Calculated properties

## RbVO2(SO4)·3H2O in P2_1
r²SCAN results
formation energy relative to the convex hull: 4 meV/atom
atomisation energy per atom: 4.23 eV per atom
mass density: 2.71 g/cm3

## Cs2MnV2O6Br2 in Cmm2
r2SCAN+U results
formation energy relative to the convex hull: 11 meV/atom
mass density: 3.89 g/cm3

## skutterudite Co2Ge3Se3
r²SCAN results
formation energy relative to the convex hull: 0.0 meV/atom
atomisation energy per atom: 3.90 eV per atom
mass density: 6.67 g/cm3
experiment: CoGe1.5Se1.5 (alloy, cubic): density = 6.62 g/cm³ (directly measured density)

## SmYS2Cl2 in Pmm2
r2SCAN+rVV10 results
remark: 4f levels left out
formation energy relative to the convex hull: 47 meV/atom
mass density: 3.83 g/cm3

## Fe3CrV2(PO4)6 in P1
r2SCAN+U results
formation energy relative to the convex hull: 39 meV/atom
mass density: 3.48 g/cm3

## CsTl2OsCl8 in P2/m
r2SCAN+rVV10 results
formation energy relative to the convex hull: 97 meV/atom
atomisation energy per atom: 3.18 eV per atom
mass density: 4.71 g/cm3
spin-orbit-corrected formation energy per atom: -1.110 eV per atom

## Sr2RhTaO6 in Fm-3m
r²SCAN results
formation energy relative to the convex hull: 9 meV/atom
atomisation energy per atom: 6.14 eV per atom
mass density: 7.33 g/cm3
spin-orbit-corrected formation energy per atom: -2.740 eV per atom

## Bi2MgPtO6 in P2_1/c
r²SCAN results
formation energy relative to the convex hull: 20 meV/atom
atomisation energy per atom: 4.34 eV per atom
mass density: 9.68 g/cm3
spin-orbit-corrected formation energy per atom: -1.357 eV per atom

## Zn2TeSe in Cm
r2SCAN+rVV10 results
formation energy relative to the convex hull: 18 meV/atom
atomisation energy per atom: 2.81 eV per atom
mass density: 5.57 g/cm3
spin-orbit-corrected formation energy per atom: -0.658 eV per atom

## RbHgRhCl6 in P312
r2SCAN+rVV10 results
formation energy relative to the convex hull: 45 meV/atom
atomisation energy per atom: 2.89 eV per atom
mass density: 3.79 g/cm3
spin-orbit-corrected formation energy per atom: -1.192 eV per atom

## NaLi2AlF6 in R3
r²SCAN results
formation energy relative to the convex hull: 25 meV/atom
atomisation energy per atom: 4.75 eV per atom
mass density: 2.89 g/cm3

## K(NH3)OH in C2/m
r2SCAN+rVV10 results
formation energy relative to the convex hull: 12 meV/atom
atomisation energy per atom: 3.39 eV per atom
mass density: 1.67 g/cm3

## CsHgRhCl6 in P312
r2SCAN+rVV10 results
formation energy relative to the convex hull: 52 meV/atom
atomisation energy per atom: 2.90 eV per atom
mass density: 3.80 g/cm3
spin-orbit-corrected formation energy per atom: -1.205 eV per atom

## LaAg2O4 in I4_1/a
r²SCAN results
formation energy relative to the convex hull: 0.0 meV/atom
atomisation energy per atom: 4.49 eV per atom
mass density: 7.20 g/cm3

## h-WO3 in P6_3/mcm
r²SCAN results
formation energy relative to the convex hull: 15 meV/atom
atomisation energy per atom: 6.42 eV per atom
mass density: 6.40 g/cm3
spin-orbit-corrected formation energy per atom: -2.283 eV per atom
experiment: WO3 (P21/c): cohesive energy = 6.3217 eV per atom (standard enthalpy of atomisation at 298 K), density = 7.16 g/cm³ (crystalline, approximate), formation enthalpy = -842.9 kJ/mol

## K2Ca3F8 in C2/m
r²SCAN results
formation energy relative to the convex hull: 69 meV/atom
atomisation energy per atom: 4.92 eV per atom
mass density: 2.39 g/cm3